Compound  Symmetry  System  observed  Theory  Remark  Result
PtCo5S8  F-43m  at a temperature of 300 K  -  r2SCAN  metallic, and in good metals electrons carry most of the heat; the lattice part leaves out scattering by electrons, so may be too high  lattice thermal conductivity 11 W/(m K); isotopically pure lattice thermal conductivity 11 W/(m K); lattice thermal conductivity in 100 nm grains 5.5 W/(m K); lattice thermal diffusivity 4.4 mm²/s; isochoric heat capacity 2.38 MJ/(m³ K); heat capacity weighted anharmonic linewidth percent of frequency 0.66
MnPtSe4  C2/m  at 600 K  -  r²SCAN+rVV10  -  lattice thermal conductivity (a) 2.5 W/(m K); lattice thermal conductivity (b) 11 W/(m K); lattice thermal conductivity (c) 7.3 W/(m K)
CoPt3O6  Cmmm  at 600 K  -  r²SCAN+U  -  lattice thermal conductivity 13 W/(m K); isotopically pure lattice thermal conductivity 13 W/(m K); lattice thermal conductivity in 100 nm grains 8.1 W/(m K); lattice thermal diffusivity 3.9 mm²/s; isochoric heat capacity 3.38 MJ/(m³ K); heat capacity weighted anharmonic linewidth percent of frequency 2.1
Zn2Si2SbAs3  C2  at 600 K  -  r2SCAN  -  lattice thermal conductivity (a) 7.4 W/(m K); lattice thermal conductivity (b) 7.1 W/(m K); lattice thermal conductivity (c) 7.8 W/(m K)
WAlInO6  P-31c  at a temperature of 600 K  -  r2SCAN  -  lattice thermal conductivity 4.1 W/(m K); isotopically pure lattice thermal conductivity 4.1 W/(m K); lattice thermal conductivity in 100 nm grains 3.2 W/(m K); lattice thermal diffusivity 1.2 mm²/s; isochoric heat capacity 3.43 MJ/(m³ K); heat capacity weighted anharmonic linewidth percent of frequency 3.9
Ag2TeO5  Cc  at a temperature of 300 K  -  r2SCAN  -  lattice thermal conductivity 1.5 W/(m K); isotopically pure lattice thermal conductivity 1.5 W/(m K); lattice thermal conductivity in 100 nm grains 1.3 W/(m K); lattice thermal diffusivity 0.61 mm²/s; isochoric heat capacity 2.40 MJ/(m³ K); heat capacity weighted anharmonic linewidth percent of frequency 3.9
Zr3Ni4Sb2As2  I-42m  at 600 K  -  r2SCAN  -  lattice thermal conductivity (a) 3.5 W/(m K); lattice thermal conductivity (b) 3.5 W/(m K); lattice thermal conductivity (c) 3.4 W/(m K)
Hg2CuBSe4  I-4  at a temperature of 300 K  -  r2SCAN  -  lattice thermal conductivity (a) 0.72 W/(m K); lattice thermal conductivity (b) 0.72 W/(m K); lattice thermal conductivity (c) 0.60 W/(m K)
Bi2Te2S  P21/m  at a temperature of 300 K  -  r²SCAN+rVV10  -  lattice thermal conductivity (a) 1.1 W/(m K); lattice thermal conductivity (b) 0.81 W/(m K); lattice thermal conductivity (c) 0.39 W/(m K)
Mg2CaS3  P-3m1  at a temperature of 300 K  -  r2SCAN  -  lattice thermal conductivity (a) 8.4 W/(m K); lattice thermal conductivity (b) 8.4 W/(m K); lattice thermal conductivity (c) 8.7 W/(m K)
SnAl2Te  I-42d  at a temperature of 300 K  -  r²SCAN+rVV10  -  lattice thermal conductivity 18 W/(m K); isotopically pure lattice thermal conductivity 19 W/(m K); lattice thermal conductivity in 100 nm grains 6.7 W/(m K); lattice thermal diffusivity 14 mm²/s; isochoric heat capacity 1.27 MJ/(m³ K); heat capacity weighted anharmonic linewidth percent of frequency 0.70
inverse spinel magnesium orthostannate  Imma  at a temperature of 600 K  -  r2SCAN  -  lattice thermal conductivity (a) 9.6 W/(m K); lattice thermal conductivity (b) 13 W/(m K); lattice thermal conductivity (c) 9.3 W/(m K)
CdSb2O6  P-31m  at a temperature of 600 K  -  r2SCAN  -  lattice thermal conductivity 4.6 W/(m K); isotopically pure lattice thermal conductivity 4.6 W/(m K); lattice thermal conductivity in 100 nm grains 3.6 W/(m K); lattice thermal diffusivity 1.5 mm²/s; isochoric heat capacity 2.96 MJ/(m³ K); heat capacity weighted anharmonic linewidth percent of frequency 2.4
Tm2BaO4  Pnma  at a temperature of 300 K  -  r2SCAN  -  lattice thermal conductivity (a) 5.3 W/(m K); lattice thermal conductivity (b) 11 W/(m K); lattice thermal conductivity (c) 4.7 W/(m K)
Zn3WN4  I-42m  at 300 K  -  r2SCAN  -  lattice thermal conductivity 43 W/(m K); isotopically pure lattice thermal conductivity 48 W/(m K); lattice thermal conductivity in 100 nm grains 17 W/(m K); lattice thermal diffusivity 17 mm²/s; isochoric heat capacity 2.57 MJ/(m³ K); heat capacity weighted anharmonic linewidth percent of frequency 0.55
Fe2GeO4  I41/a  at 300 K  -  r²SCAN+U  -  lattice thermal conductivity 13 W/(m K); isotopically pure lattice thermal conductivity 14 W/(m K); lattice thermal conductivity in 100 nm grains 8.5 W/(m K); lattice thermal diffusivity 4.5 mm²/s; isochoric heat capacity 2.99 MJ/(m³ K); heat capacity weighted anharmonic linewidth percent of frequency 1.7
SrVO5P  C2/c  at a temperature of 600 K  -  r²SCAN+U  -  lattice thermal conductivity 2.3 W/(m K); isotopically pure lattice thermal conductivity 2.3 W/(m K); lattice thermal conductivity in 100 nm grains 2.1 W/(m K); lattice thermal diffusivity 0.76 mm²/s; isochoric heat capacity 3.03 MJ/(m³ K); heat capacity weighted anharmonic linewidth percent of frequency 4.4
AlBa2SbSe5  Cmc21  at a temperature of 300 K  -  r²SCAN+rVV10  -  lattice thermal conductivity 0.81 W/(m K); isotopically pure lattice thermal conductivity 0.82 W/(m K); lattice thermal conductivity in 100 nm grains 0.73 W/(m K); lattice thermal diffusivity 0.60 mm²/s; isochoric heat capacity 1.36 MJ/(m³ K); heat capacity weighted anharmonic linewidth percent of frequency 5.5
HfCr2S4  C2/m  at a temperature of 600 K  -  r2SCAN  metallic, and in good metals electrons carry most of the heat; the lattice part leaves out scattering by electrons, so may be too high  lattice thermal conductivity (a) 1.5 W/(m K); lattice thermal conductivity (b) 1.8 W/(m K); lattice thermal conductivity (c) 1.3 W/(m K)
In2BiTe4  P4/nnc  at a temperature of 600 K  -  r²SCAN+rVV10  -  lattice thermal conductivity (a) 0.57 W/(m K); lattice thermal conductivity (b) 0.57 W/(m K); lattice thermal conductivity (c) 1.0 W/(m K)
FeSeO3F  P21/c  at a temperature of 600 K  -  r²SCAN+U  -  lattice thermal conductivity (a) 2.3 W/(m K); lattice thermal conductivity (b) 2.0 W/(m K); lattice thermal conductivity (c) 3.0 W/(m K)
tau7-Al3Fe2Si3  -  at a temperature of 600 K  -  r2SCAN  metallic, and in good metals electrons carry most of the heat; the lattice part leaves out scattering by electrons, so may be too high  lattice thermal conductivity 1.6 W/(m K); isotopically pure lattice thermal conductivity 1.6 W/(m K); lattice thermal conductivity in 100 nm grains 1.5 W/(m K); lattice thermal diffusivity 0.53 mm²/s; isochoric heat capacity 3.05 MJ/(m³ K); heat capacity weighted anharmonic linewidth percent of frequency 6.0
SnCa3Te4  P4/mmm  at a temperature of 300 K  -  r²SCAN+rVV10  -  lattice thermal conductivity (a) 4.3 W/(m K); lattice thermal conductivity (b) 4.3 W/(m K); lattice thermal conductivity (c) 2.6 W/(m K)
BaBOF3  P21/c  at 600 K  -  r2SCAN  -  lattice thermal conductivity 1.3 W/(m K); isotopically pure lattice thermal conductivity 1.3 W/(m K); lattice thermal conductivity in 100 nm grains 1.2 W/(m K); lattice thermal diffusivity 0.46 mm²/s; isochoric heat capacity 2.85 MJ/(m³ K); heat capacity weighted anharmonic linewidth percent of frequency 6.9
BeCu2SiS4  I-42m  at a temperature of 300 K  -  r2SCAN  -  lattice thermal conductivity (a) 10 W/(m K); lattice thermal conductivity (b) 10 W/(m K); lattice thermal conductivity (c) 9.2 W/(m K)
Bi2Mg2Ca  P-3m1  at a temperature of 300 K  thermal conductivity 2.9 W/(m K) (polycrystal, 302 K, less the electrons' part), thermal conductivity 2.91 W/(m K) (polycrystal, 295 K, less the electrons' part, measured total less Wiedemann-Franz electronic part)  r²SCAN+rVV10  -  lattice thermal conductivity (a) 5.0 W/(m K); lattice thermal conductivity (b) 5.0 W/(m K); lattice thermal conductivity (c) 5.1 W/(m K)
GdSO4Cl  P21/c  at a temperature of 300 K  -  r2SCAN  -  lattice thermal conductivity (c) 1.1 W/(m K)